Simulation summary

* GaAl₂N₃ (space group Cm): G₀W₀@HSE06 lowest direct HSE06+G0W0 bandgap 5.54 eV, minimum direct gap minus fundamental gap (G0W0 on HSE06) 0.00 eV; vs experimental value: GaAl2N3 (alloy, P63mc): band gap = 4.87 eV (film, optical transmittance and reflectance)